Q: What does DFT-r2SCAN give for Sn6Se5Te (C2/m) (at p = 2 GPa)?
A: The lattice constant a is 18.52 Å, the lattice constant b is 4.249 Å, the lattice constant c is 8.490 Å, the density is 6.307 g/cm³, the mean distance to the nearest neighbour is 2.960 Å and the mean distance from the Sn site to its 6 nearest neighbours is 3.004 Å.

Task: estimate the DFT-r2SCAN result for copper silver oxide (CuAgO3) (C2).
Answer: lattice constant a 10.03 Å, lattice constant b 3.599 Å, lattice constant c 7.836 Å, density 6.499 g/cm³, mean distance to the nearest neighbour 1.873 Å and β of the conventional cell 127.6 °

Task: estimate the DFT-r2SCAN result for Sr2Ca2AsBiO (I4mm) ((110)-plane biaxial strain: -1.5%).
Answer: lattice constant a 4.703 Å, lattice constant c 16.60 Å, density 5.025 g/cm³, mean distance to the nearest neighbour 2.735 Å, shortest distance from Sr to its first shell of neighbours 2.555 Å and longest distance from Sr to its first shell of neighbours 3.430 Å

Task: estimate the DFT-HSE06 result for K2Sn4SeS7 (P1).
Answer: lattice constant a 6.329 Å, lattice constant b 7.311 Å, lattice constant c 9.844 Å, density 3.292 g/cm³, mean distance to the nearest neighbour 2.519 Å and shortest distance from K to its first shell of neighbours 3.230 Å

Task: estimate the DFT-r2SCAN result for rock salt CaO ((111)-plane biaxial strain: -0.8%).
Answer: lattice constant a 4.777 Å, density 3.418 g/cm³, mean distance to the nearest neighbour 2.388 Å, shortest distance from O to its first shell of neighbours 2.388 Å, longest distance from O to its first shell of neighbours 2.388 Å and strain normal to the (111) plane 0.461 %
In experiments on unstrained CaO (cubic, Fm-3m), the density is 3.4 g/cm³ (293 K). In experiments on unstrained CaO (lime, cubic, Fm-3m), a = 4.799 Å.

Q: What does DFT-PBEsol give for La2NiZn intermetallic (Amm2) (at p = 1.5 GPa)?
A: The lattice constant a is 4.410 Å, the lattice constant b is 3.877 Å, the lattice constant c is 10.89 Å, the density is 7.171 g/cm³, the mean distance to the nearest neighbour is 2.739 Å and the shortest distance from Ni to its first shell of neighbours is 2.550 Å.

Task: estimate the revTPSS result for CrB-type NbB (Cmcm).
Answer: lattice constant a 3.285 Å, lattice constant b 8.707 Å and lattice constant c 3.158 Å
When it is measured, a = 3.298, b = 8.724, c = 3.166 Å (diffraction, on the paper's own axes).

Q: What does DFT-r2SCAN give for Cu2CdSnTe4 (I-42m) (-2.4% biaxial strain in the (110) plane)?
A: The lattice constant a is 6.246 Å, the lattice constant c is 12.08 Å, the density is 6.128 g/cm³, the mean distance to the nearest neighbour is 2.617 Å, the shortest distance from Te to its first shell of neighbours is 2.552 Å and the longest distance from Te to its first shell of neighbours is 2.825 Å.
Measurements on unstrained Cu2CdSnTe4 (stannite, I-42m) find a density of 6.127 g/cm³ (300 K, X-ray). Measurements on unstrained Cu2CdSnTe4 (tetragonal, I-42m) find a = 6.198, c = 12.256 Å.

Task: estimate the DFT-PBEsol result for Cd4SnS4Se (Cm).
Answer: lattice constant a 6.745 Å, lattice constant b 3.894 Å and lattice constant c 16.06 Å

Q: What does DFT-r2SCAN give for sodium lithium calcium phosphide (Na2Li2CaP2) (R-3m)?
A: The lattice constant a is 4.390 Å, the lattice constant c is 24.53 Å, the density is 1.970 g/cm³, the mean distance to the nearest neighbour is 2.729 Å, the shortest distance from P to its first shell of neighbours is 2.535 Å and the longest distance from P to its first shell of neighbours is 2.535 Å.

Task: estimate the r2SCAN0 result for HoVO4 (I41/amd).
Answer: lattice constant a 7.050 Å and lattice constant c 6.220 Å
Experiment gives HoVO4 (I41/amd) a = 7.121, c = 6.293 Å (diffraction).

Q: What does DFT-r2SCAN give for Sc2SiS (R-3m)?
A: The lattice constant a is 3.753 Å, the lattice constant c is 18.96 Å, the density is 3.231 g/cm³ and the mean distance to the nearest neighbour is 2.680 Å.

Task: estimate the DFT-r2SCAN result for SnGe3Si6 (R3m) (-1.2% biaxial strain in the (0001) plane).
Answer: lattice constant a 3.926 Å, lattice constant c 49.00 Å, density 3.847 g/cm³, mean distance to the nearest neighbour 2.389 Å, shortest distance from Si to its first shell of neighbours 2.341 Å and longest distance from Si to its first shell of neighbours 2.493 Å

Q: What does BLYP give for TmNi2B2C (I4/mmm)?
A: The lattice constant a is 3.543 Å and the lattice constant c is 10.594 Å.
In the lab, TmNi2B2C (I4/mmm) shows a = 3.487, c = 10.586 Å (295 K, neutron diffraction).

Q: What does DFT-r2SCAN give for francium tungsten bromide (Fr2WBr6) (Fm-3m)?
A: The lattice constant a is 10.92 Å, the density is 5.659 g/cm³, the mean distance to the nearest neighbour is 2.833 Å and the shortest distance between two atoms is 2.538 Å.

Task: estimate the DFT-HSE06 result for tetragonal BaO2.
Answer: lattice constant a 3.803 Å, lattice constant c 6.857 Å, density 5.670 g/cm³, mean distance to the nearest neighbour 1.877 Å and shortest distance between two atoms 1.468 Å
Measurements on it find a = 3.807, c = 6.83 Å and a density of 5.43 g/cm³ (tetragonal).

Task: estimate the DFT-r2SCAN result for eta-Mn3N2 (-2.4% axial strain in the [001] direction).
Answer: lattice constant a 2.973 Å, lattice constant c 11.77 Å, density 6.154 g/cm³, mean distance to the nearest neighbour 1.958 Å, shortest distance from N to its first shell of neighbours 1.899 Å and longest distance from N to its first shell of neighbours 2.103 Å
As measured, unstrained Mn3N2 (tetragonal, I4/mmm) has a = 2.974, c = 12.126 Å.

Task: estimate the DFT-r2SCAN result for Ti substituting for Nb (site 1 of 4) in Nb2AsP (P1) (1 in 12).
Answer: lattice constant a 3.389 Å, lattice constant b 6.287 Å, lattice constant c 6.789 Å, mean distance from the doped site to its 6 nearest neighbours 2.567 Å and change in volume per atom -0.159 %

Task: estimate the DFT-r2SCAN result for CoAgCu3 intermetallic (R3m).
Answer: lattice constant a 2.616 Å, lattice constant c 32.18 Å, density 9.339 g/cm³, mean distance to the nearest neighbour 2.544 Å, shortest distance from Co to its first shell of neighbours 2.529 Å and longest distance from Co to its first shell of neighbours 2.616 Å

Task: estimate the DFT-r2SCAN result for In2Ga2P3As (R3m).
Answer: lattice constant a 4.047 Å, lattice constant c 39.94 Å, density 4.723 g/cm³ and mean distance to the nearest neighbour 2.439 Å

Task: estimate the DFT-r2SCAN result for hafnium zirconium titanium germanide (HfZr3Ti4Ge4) (Amm2).
Answer: lattice constant a 5.378 Å, lattice constant b 5.378 Å, lattice constant c 14.92 Å, density 7.190 g/cm³, mean distance to the nearest neighbour 2.730 Å and shortest distance from Hf to its first shell of neighbours 2.780 Å

Q: What does DFT-PBEsol give for substitutional iron on the osmium site in NdOs4P12 skutterudite (site fraction 1/8)?
A: The lattice constant a is 8.010 Å, the mean distance from the doped site to its 6 nearest neighbours is 2.247 Å and the change in volume per atom is -1.430 %.

Task: estimate the DFT-r2SCAN result for Ti4GaC2O (P-6m2).
Answer: lattice constant a 3.027 Å, lattice constant c 11.85 Å, density 5.322 g/cm³ and mean distance to the nearest neighbour 2.203 Å

Task: estimate the DFT-HSE06 result for Sb substituting for Te in CdGa2Se2Te2 (C2) (1 in 10).
Answer: lattice constant a 8.344 Å, lattice constant b 11.35 Å, lattice constant c 5.982 Å, mean distance from the doped site to its 3 nearest neighbours 2.684 Å and change in volume per atom 0.342 %